compound & space group & system & functional & remark & result & measured \\
\hline
Te–O–Li–Zn glass (23.2 at.% Te, 58.9 at.% O, 10.7 at.% Li and 7.1 at.% Zn) & - & - & r²SCAN+rVV10 & a learned potential made the glass & constant-volume specific heat (harmonic approximation, 100 K) 0.211 kJ/(kg K); constant-volume specific heat (harmonic approximation, 150 K) 0.295 kJ/(kg K); constant-volume specific heat (harmonic approximation, 200 K) 0.358 kJ/(kg K); constant-volume specific heat (harmonic approximation, 250 K) 0.404 kJ/(kg K); constant-volume specific heat (harmonic approximation, 300 K) 0.438 kJ/(kg K); constant-volume specific heat (harmonic approximation, 400 K) 0.481 kJ/(kg K) & - \\
TbIrIn & P-62m & - & DFT-r2SCAN & - & electric field gradient V$_{zz}$ at In 3.42 ×10²¹ V/m²; In-site field-gradient asymmetry parameter 0.84; In NQCC (absolute value) 63.8 MHz; highest In NQR frequency 10.0 MHz & - \\
galena (lead sulphide) & - & - & DFT (LDA) & - & bulk modulus B 65 GPa & bulk modulus = 51 GPa (alpha, rock salt (B1), angle-dispersive powder XRD in DAC) \\
OsBi$_{24}$As$_{7}$S$_{48}$ & P1 & - & r²SCAN+rVV10 & - & shear modulus μ 13 GPa; E-modulus 33 GPa & - \\
Li$_{4}$CaB$_{2}$O$_{6}$ & Pnnm & - & DFT-r2SCAN & - & square root of the per-axis mean-square displacement (MSD) of Li at 298 K 0.115 angstrom; square root of the per-axis mean-square displacement (MSD) of Ca at 298 K 0.084 angstrom; square root of the per-axis mean-square displacement (MSD) of B at 298 K 0.081 angstrom; square root of the per-axis mean-square displacement (MSD) of O at 298 K 0.093 angstrom & - \\
K$_{3}$Ge$_{3}$N$_{5}$ & P$\bar{1}$ & - & DFT-r2SCAN & - & average volume per atom 15.7 Å^3/atom & - \\
Ca3Pd3Ga8 & C2/m & - & DFT-r2SCAN & - & unscreened plasma energy of the conduction electrons 3.59 eV; minimum unscreened plasma energy over polarizations 2.60 eV; lowest volume plasmon energy E$_{p}$ 13.45 eV; −Re(ε)/Im(ε) at a wavelength of 633 nm 0.28; solar absorptance α$_{s}$ (opaque) 36 %; daylight transmission at 10 nm thickness 20 % & - \\
Ga$_{2}$VTa$_{3}$C$_{2}$ & P3m1 & - & DFT-r2SCAN & - & shortest V–C distance 2.05 angstrom; shortest Ta–C distance 2.17 angstrom; shortest V–Ga distance 2.69 angstrom; shortest Ta–Ga distance 2.80 angstrom & - \\
beta-Ga2O3 & C2/m & Ti on Ga's site, site 4i at 0.34 0 0.19 & DFT-HSE06 & further charges may be stable & relaxation energy for hole capture in charge state 0 1.00 eV; mean phonon energy ħω for hole capture at q = 0 76 meV; lower-bound Huang-Rhys factor for capture of a hole by the defect with charge 0 13.3; classical barrier ΔE$_{b}$ for non-radiative hole capture in the 0 charge state 1.50 eV; emission peak energy for radiative hole capture in charge state 0 2.46 eV & - \\
Al$_{4}$Ag$_{3}$ & I4mm & - & DFT-r2SCAN & - & average volume per atom 16.4 Å^3/atom & - \\
Zn$_{17}$MnHf & R3m & - & r²SCAN + spin-orbit coupling & - & hafnium orbital moment m$_{orb}$ for S ∥ c -0.007 μB & - \\
Hg$_{4}$Ni & Im$\bar{3}$m & (211) face, terminated by half a plane of Hg, with NiHg$_{2}$ beneath & DFT-r2SCAN & - & work function Φ 4.23 eV & - \\
B$_{3}$N$_{2}$As & P3m1 & at 8 GPa & DFT-r2SCAN & - & lattice parameter a 2.814 angstrom; c-axis length 7.036 angstrom; ρ 4.659 g/cm³; average distance from each atom to its closest neighbor 1.621 angstrom; shortest center-to-vertex distance in the As coordination polyhedron 1.877 angstrom; first-shell As bond distance (max.) 2.044 angstrom & - \\
silver fluoroborate & Cmcm & - & DFT-r2SCAN & - & hole eff. mass (c direction) 4.4 m_e; a-axis hole effective mass 11 m_e & - \\
α-boric oxide & - & at 300 K & DFT-r2SCAN & - & phonon frequency below which 50% of the heat is carried 123 cm^-1; phonon frequency below which 90% of the heat is carried 550 cm^-1 & - \\
Ti$_{4}$LaCa$_{3}$O$_{12}$ & Pm & - & DFT-HSE06 & - & theoretical band gap E$_{g}$ 0.00 eV & - \\
NiAg$_{3}$ & P4/mmm & - & DFT-r2SCAN & - & lowest zone-center optical phonon frequency (negative if imaginary) 89.29 cm^-1 & - \\
Sr2MnHfS5 & Cmc21 & - & DFT-r2SCAN & - & theoretical minimum direct band gap 1.33 eV; theoretical energy gap including spin-orbit interaction 1.23 eV & - \\
KPb$_2$Rb$_3$Zn$_2$ & Pm & - & DFT-HSE06 & - & theoretical band gap E$_{g}$ 0.50 eV & - \\
TaAl$_{3}$LaSr$_{3}$O$_{12}$ & Amm2 & - & DFT-r2SCAN & - & total magnetic moment per atom 0.05 μ_B/atom & - \\
Ti$_{18}$Mn$_{3}$BaO$_{38}$ & P$\bar{1}$ & - & r²SCAN+U & - & electric field gradient V$_{zz}$ at Ba -5.12 ×10²¹ V/m²; Ba-site field-gradient asymmetry parameter 0.09; Ba NQCC (absolute value) 29.2 MHz; highest Ba NQR frequency 14.6 MHz & - \\
BiSnCa$_{4}$H & Cmcm & - & r²SCAN+rVV10 & - & ΔE$_{hull}$ 17 meV atom⁻¹; cohesive energy (E$_{coh}$) 3.33 eV atom⁻¹; ρ 4.26 g/cm³; formation energy per atom including spin-orbit coupling -0.858 eV atom⁻¹ & - \\
Ag2Bi2Al2S3Cl8 & P-62c & - & r²SCAN+rVV10 & - & linear pressure coefficient of E$_{g}$ -29.9 meV/GPa; theoretical V(dE_g/dV) 0.72 eV; theoretical dE_g^dir/d ln V 0.72 eV; incompressibility K 23.9 GPa & - \\
SrNa$_{2}$GeS$_{4}$ & R3c & - & HSE06+D3 & - & theoretical minimum direct band gap 3.95 eV & band gap = 3.8 eV (powder, optical absorption edge) \\